Computed values

crystal, space group, system, lab value, functional, remark, result
Sc2Ni12Ge7, No. 174, -, -, r²SCAN, -, states at the Fermi level 0.38 per eV per atom
Sr2Au2Pb, Cmmm, -, -, r²SCAN, -, width of hyperbolic range 0.17 eV; mean interband ε2 from 800 to 2500 nm 17
Sr2Cu3Al6, No. 189, -, -, r²SCAN, -, resistivity times mean free path along worst axis 33.2 ×10⁻¹⁶ Ω m²
MnRuRhGe, No. 216, "(001) biaxial strain, ε = -2%", -, r²SCAN, -, net moment 1.0 μB per atom
Y5RhS4, No. 139, -, -, r²SCAN, -, plasma frequency 3.83 eV; rms Fermi velocity 5.08 ×10⁵ m/s; resistivity times mean free path 19.0 ×10⁻¹⁶ Ω m²; lowest plasma frequency 2.63 eV; highest plasma frequency 4.31 eV; resistivity times mean free path along best axis 15.1 ×10⁻¹⁶ Ω m²
P63/mmc Mg(0001) on Pnma Sb2Se3(100), -, -, -, r²SCAN+rVV10, -, shortest distance across 2.54 Å; interface dipole -0.589 eV
CsNdS2, No. 166, -, -, r²SCAN+rVV10, -, nearest neighbours (Nd–S) 2.87 Å; nearest neighbours (Cs–S) 3.49 Å
CuPd(110)/TiO2(101) (rutile type), -, -, -, r²SCAN+rVV10 with HSE06 band edges, -, electron barrier 0.69 eV
(110) garnet-type Ca3Dy2Ge3O12 surface, -, -, -, r²SCAN, 4f levels left out, surface ionization energy 5.5 eV
Sr2LaPtO6, No. 14, 300 K, -, r²SCAN, -, lattice thermal conductivity within one 100 nm grain (a) 1.8 W/(m K); lattice thermal conductivity within one 100 nm grain (b) 1.7 W/(m K); lattice thermal conductivity within one 100 nm grain (c) 1.9 W/(m K)
β-SrCN2, -, -, "volume = 17.12 Å³/atom (293 K, diffraction)", HSE06, -, volume 17 Å³ per atom
Bi2WO6, No. 41, conduction electrons, -, r²SCAN+SOC, -, Seebeck coefficient at 900 K (doping 1e+18 per cm³) -674 μV/K; Seebeck coefficient at 900 K (doping 1e+19 per cm³) -476 μV/K; Seebeck coefficient at 900 K (doping 1e+20 per cm³) -279 μV/K; Seebeck coefficient at 900 K (doping 1e+21 per cm³) -96 μV/K
Sr3NpO6, No. 148, -, -, r²SCAN+U, -, energy above hull 0.0 meV/atom; density 5.70 g/cm³
ordered Rb0.5K1.5TeO3, No. 147, -, -, r²SCAN, -, electron density of states mass 1.8 m_e; effective density of conduction states at 300 K 6.3e+19 per cm³; distance to the next conduction band 0.76 eV; hole mass 4.2 m_e; hole density of states mass 3.8 m_e; effective density of valence states at 300 K 1.8e+20 per cm³
Ge9Si, I-4, -, -, MACE-MPA-0 (machine-learned potential), -, bulk modulus 75 GPa
Ti2TaRh3, No. 123, -, -, r²SCAN, "metallic, and in good metals electrons carry most of the heat", bulk over shear modulus 3.29; longitudinal sound speed 5.40 km/s; transverse sound speed 2.51 km/s; mean sound speed 2.83 km/s; Debye temperature 342 K; minimum lattice thermal conductivity 0.95 W/(m K)
CuAu2Zn4, R-3m, -, -, r²SCAN, -, mean Bader charge (Cu) 0.06 e; mean Bader charge (Au) -0.97 e; mean Bader charge (Zn) 0.47 e
Mo4Co2C, Fd-3m, "(110) surface, ending in 2 Mo over MoC", -, r²SCAN, -, work function 4.2 eV
Mg3SeS2, Cc, -, -, r²SCAN, signs depend on the cell's orientation, second-harmonic coefficient (d33) -2.31 pm/V; second-harmonic coefficient (d11) 1.59 pm/V; second-harmonic coefficient (d12) -1.57 pm/V; second-harmonic coefficient (d32) 1.13 pm/V; second-harmonic coefficient (d31) 1.12 pm/V; second-harmonic coefficient (d13) 0.00 pm/V
Zr5Co4Cu, P4/mmm, -, -, r²SCAN, -, lowest optical phonon at the zone centre (negative if imaginary) 36.98 cm⁻¹
Rb2MoI4Br2, I4/mmm, -, -, MACE-MPA-0 (machine-learned potential), doubtful: it relaxed to a cell whose proportions differ from the given one's by over 8%, energy of formation -1.1 eV per atom
rock-salt SrS, No. 225, "ε_[111] = +0.8%, uniaxial", "unstrained SrS (NaCl type, Fm-3m): smallest direct gap = 4.83 eV (single crystal, 2 K, direct gap at X point)", DD-r²SCANH, -, calculated smallest direct gap 4.678 eV
Ru3Rh3Pt, No. 176, -, -, r²SCAN, -, resistivity times mean free path along worst axis 14.4 ×10⁻¹⁶ Ω m²
HfTi2Pt4As4, I-42m, -, -, r²SCAN, -, lowest optical phonon at the zone centre (negative if imaginary) 86.85 cm⁻¹; mean lattice thermal conductivity at 300 K 8.445 W/(m K); lattice thermal conductivity across the c axis at 300 K 8.632 W/(m K); lattice thermal conductivity along the c axis at 300 K 8.070 W/(m K); mean lattice thermal conductivity at 300 K with a single isotope of each element 8.496 W/(m K)